Q: What does r2SCAN give for K₂NpF₆ (space group #71)?
A: The hole mass (along a) is 12 m_e.

Q: What does r2SCAN give for Y2Fe4Co13 (space group R3m)?
A: The nearest neighbours (Fe–Co) is 2.30 Å, the nearest neighbours (Co–Co) is 2.39 Å and the nearest neighbours (Y–Co) is 2.97 Å.

Task: estimate the HSE06 result for CeTaV₂O₆ (space group #146).
Answer: calculated band gap 2.78 eV

Q: What does TASK give for K₂PbCd₂Te₄ (space group #12) (uniaxial strain ∥ [100]: +2%)?
A: The calculated smallest direct gap is 2.007 eV.

Q: What does r2SCAN give for the (100) surface plane of Ca₅Si₂O₈(CO₃) (space group #14) (terminated by half a plane of Ca, with O, O, C, 2 O, O, Ca, Si, Ca, 2 O, 2 O, Ca, Si, Ca, O, 2 O, C, O, O, 2 Ca and O beneath and, on the other side, terminated by half a plane of Ca, with O, O, O, Ca, SiO, SiO, Ca, O, O, O, 2 Ca and O beneath)?
A: The mean surface energy is 1.06 J/m² and the mean tensile surface stress averaged over directions is -0.1 N/m.

Task: estimate the r2SCAN result for MgNi2P (space group Pnma) (remark: metallic, and in good metals electrons carry most of the heat).
Answer: bulk over shear modulus 2.18, longitudinal sound speed 6.48 km/s, transverse sound speed 3.46 km/s, mean sound speed 3.86 km/s, Debye temperature 495 K and minimum lattice thermal conductivity 1.4 W/(m K)

Q: What does TASK give for Sr₅Se₄Te (space group #71)?
A: The calculated band gap is 3.46 eV.

Task: estimate the r2SCAN result for InGeRuO₆ (space group #149).
Answer: volume 11.1 Å³ per atom

Q: What does r2SCAN + SOC give for W3MoSe4S4 (space group P3m1) (remark: The undoped crystal's own electrons and holes change the coefficient by 10 μV/K or more up to 10¹⁹ per cm³ at 900 K, and the second set's often at heavier doping and lower temperature too. Those values hang on the gap, and on giving electrons and holes the same relaxation time. r2SCAN usually makes a gap too narrow. HSE06 gives these bands a gap of 0.95 eV)?
A: The undoped conductivity over relaxation time (600 K) is 0.0051 ×10¹⁸ per Ω m s and the undoped conductivity over relaxation time (900 K) is 0.090 ×10¹⁸ per Ω m s.

Q: What does r2SCAN give for Hf6FeZn2 (space group P-62m)?
A: The density is 12.1 g/cm³.

Task: estimate the rVV10 result for CaZnAsCl (space group #166).
Answer: bulk modulus 36 GPa

Q: What does PET-OMat-S (machine-learned potential) give for Zr₃PtPd₂Zn₃ (space group #189)?
A: The shear modulus (Hill average) is 40.03 GPa, the Young's modulus (Hill average) is 108.7 GPa, the elastic constant C11 is 186.4 GPa, the elastic constant C12 is 106.0 GPa, the elastic constant C13 is 105.3 GPa and the elastic constant C33 is 147.9 GPa.

Task: estimate the r2SCAN+rVV10 result for TiGeTe₆ (space group #12) (absolute temperature 300 K).
Answer: median free path (heat carriers) 25 nm, median speed (heat carriers) 1.4 km/s and median lifetime (heat carriers) 14 ps

Task: estimate the r2SCAN+U result for AgCoPO₄ (space group #2).
Answer: rms displacement along one axis at 0 K (Ag) 0.049 Å, rms displacement along one axis at 0 K (Co) 0.043 Å, rms displacement along one axis at 0 K (P) 0.041 Å and rms displacement along one axis at 0 K (O) 0.060 Å

Task: estimate the r2SCAN+rVV10 result for BaCuSb₂ (space group #129).
Answer: states at the Fermi level per eV per atom of its element (Ba 5d) 0.47, states at the Fermi level per eV per atom of its element (Cu 3d) 0.19, states at the Fermi level per eV per atom of its element (Sb 5s) 0.017 and states at the Fermi level per eV per atom of its element (Sb 5p) 0.64

Task: estimate the OFR2 result for Rh₃Al (space group #59).
Answer: calculated band gap 0.00 eV

Task: estimate the r2SCAN+rVV10 result for C6H3ClN2O4 (space group P212121).
Answer: volume 11.6 Å³ per atom
In experiments on it, the volume is 12.14 Å³/atom (150 K, diffraction).

Task: estimate the HSE12s result for BaYFe₂O₅ (space group #123) (remark: not the ground state).
Answer: magnetic moment 1.00 μB per atom

Q: What does r2SCAN give for Rb₃La₃NpO₈ (space group #166)?
A: The sizes of spin moments (with spin-orbit coupling, Np) is 2.46 μB and the net spin moment (with spin-orbit coupling) is 2.85 μB per formula unit.

Q: What does r2SCAN+rVV10 give for amorphous Al61Mg23Sr16 oxynitride with 47% N (remark: a learned potential made the glass)?
A: The density is 3.32 g/cm³.

Q: What does PBEsol give for Au₂InGaO₄ (space group #187)?
A: The formation energy is -1.07 eV per atom.

Q: What does r2SCAN give for Fe₇₆B₂₄ metallic glass (remark: a learned potential made the glass; this method failed its lab check)?
A: The vibrational thermal conductivity at 300 K is 0.88 W/(m K).

Task: estimate the r2SCAN result for SrNi₂Ge (space group #194).
Answer: unscreened plasma energy of free electrons 5.34 eV, least unscreened plasma energy over polarisations 1.62 eV, lowest plasmon 12.37 eV, plasmonic quality −ε1/ε2 at 633 nm 0.12, sunlight absorbed by an opaque piece 43 % and daylight through a 10 nm film 39 %

Task: estimate the r2SCAN result for SrCu₃Zn (space group #74).
Answer: permittivity at 633 nm (ε1) -9.7 and permittivity at 633 nm (ε2) 15